Calculated properties

| Crystal | Method | μ_spin(Co) [Bohr magnetons] | lab value |
|---|---|---|---|
| ilmenite-type CoTiO3 | BEEF-vdW | 2.47 | ordered moment 3.08 μB (ilmenite, for Co, 1.5 K, neutron powder diffraction) |
| Heusler Co2TiGa | vdW-DF3-opt2 | 0.59 | - |